| compound | symmetry | functional | remark | volume [Å³ per atom] | measured |
|---|---|---|---|---|---|
| rock-salt YN | Fm-3m | DFT (PBE) | - | 14.8 | volume = 14.65 Å³/atom (diffraction) |
| tetragonal Ba2V2Se2OF2 | I4/mmm | DFT (PBEsol) | not the ground state; doubtful: it relaxed to a cell whose proportions differ from the given one's by over 8% | 17.8 | - |